{"formula": "ScOs2Ge2", "sg": "I4/mmm", "xc": "DFT-PBEsol", "elastic constant C33 [GPa]": 254.0, "elastic constant C44 [GPa]": 43.89, "Poisson's ratio (Hill average)": 0.371, "longitudinal speed of sound in a polycrystal [km/s]": 4.581, "transverse speed of sound in a polycrystal [km/s]": 2.072, "elastic Debye temperature [K]": 271.8}
{"formula": "fluorite UO₂", "xc": "r2SCAN+U", "elastic constant C33 [GPa]": 379, "elastic constant C44 [GPa]": 65.4, "elastic constant C66 [GPa]": 65.4, "observed": "C44 59.7 GPa (experiment of Fritz)"}